{"formula": "Ni3Sn", "sg": "I4/mmm", "expt.": "Ni3Sn (P63/mmc): Sommerfeld coefficient 9 mJ/(mol K²) (from the heat capacity, on a polycrystal)", "xc": "PBEsol+DMFT", "electronic heat capacity coefficient γ [mJ/(mol K²)]": 7.224}
{"formula": "NiS3Y", "sg": "#62", "xc": "PBEsol+DMFT", "electronic heat capacity coefficient γ [mJ/(mol K²)]": 6.285}
{"formula": "Co5Ta3Ti3W", "sg": "#44", "xc": "PBEsol+DMFT", "electronic heat capacity coefficient γ [mJ/(mol K²)]": 46.10}
{"formula": "CuNi2S5Te", "sg": "#8", "xc": "PBEsol+DMFT", "electronic heat capacity coefficient γ [mJ/(mol K²)]": 11.106}
{"formula": "GeLaRuSi2", "sg": "#42", "xc": "PBEsol+DMFT", "electronic heat capacity coefficient γ [mJ/(mol K²)]": 4.550}
{"formula": "NbSiY", "sg": "#139", "xc": "PBEsol+DMFT", "electronic heat capacity coefficient γ [mJ/(mol K²)]": 10.614}
{"formula": "Ga5NiTaTi", "sg": "#123", "case": "in the unit cell of TiTaNiAl5", "xc": "PBEsol+DMFT", "electronic heat capacity coefficient γ [mJ/(mol K²)]": 25.192}
{"formula": "CoPt3Se6", "sg": "#148", "xc": "PBEsol+DMFT", "electronic heat capacity coefficient γ [mJ/(mol K²)]": 17.16}
{"formula": "CN2Nb3Ta3", "sg": "#156", "xc": "PBEsol+DMFT", "electronic heat capacity coefficient γ [mJ/(mol K²)]": 10.503}
{"formula": "Co3Mo2Pt", "sg": "#187", "xc": "PBEsol+DMFT", "electronic heat capacity coefficient γ [mJ/(mol K²)]": 41.712}
{"formula": "CoBiS2", "sg": "C2/m", "xc": "PBEsol+DMFT", "electronic heat capacity coefficient γ [mJ/(mol K²)]": 1.904}
{"formula": "Mo3Pt5", "sg": "P4/mmm", "xc": "PBEsol+DMFT", "electronic heat capacity coefficient γ [mJ/(mol K²)]": 15.392}
{"formula": "Mn3N", "case": "(11-20) thin film, thickness ≈ 8 Å, Ni substituted for the outermost Mn", "xc": "PBEsol+DMFT", "electronic heat capacity coefficient γ [mJ/(mol K²)]": 16.800}
{"formula": "MgVN2", "sg": "R-3m", "xc": "PBEsol+DMFT", "electronic heat capacity coefficient γ [mJ/(mol K²)]": 9.280}
{"formula": "BTi", "sg": "#63", "expt.": "BTi (Pnma): Sommerfeld coefficient 2.96 mJ/(mol K²)", "xc": "PBEsol+DMFT", "electronic heat capacity coefficient γ [mJ/(mol K²)]": 2.712}
{"formula": "Au4CaPd2", "sg": "#139", "xc": "PBEsol+DMFT", "electronic heat capacity coefficient γ [mJ/(mol K²)]": 5.313}
{"formula": "PtS2Se4V2", "sg": "#12", "xc": "PBEsol+DMFT", "electronic heat capacity coefficient γ [mJ/(mol K²)]": 5.940}
{"formula": "PbSnTi6", "sg": "#200", "case": "(1+1) SL", "xc": "PBEsol+DMFT", "electronic heat capacity coefficient γ [mJ/(mol K²)]": 43.768}
{"formula": "Al5Cu4Rh", "sg": "#83", "xc": "PBEsol+DMFT", "electronic heat capacity coefficient γ [mJ/(mol K²)]": 4.77}
{"formula": "MoS2Te2Zr", "sg": "#187", "xc": "PBEsol+DMFT", "electronic heat capacity coefficient γ [mJ/(mol K²)]": 7.176}
{"formula": "Zr3IrZnNiAl3", "sg": "P-6", "xc": "PBEsol+DMFT", "electronic heat capacity coefficient γ [mJ/(mol K²)]": 8.289}
{"formula": "Co4FeNi2", "sg": "#160", "xc": "PBEsol+DMFT", "electronic heat capacity coefficient γ [mJ/(mol K²)]": 95.97}
{"formula": "AlIr3V2", "sg": "#123", "xc": "PBEsol+DMFT", "electronic heat capacity coefficient γ [mJ/(mol K²)]": 14.184}
{"formula": "GeNi2", "sg": "#194", "xc": "PBEsol+DMFT", "electronic heat capacity coefficient γ [mJ/(mol K²)]": 5.508}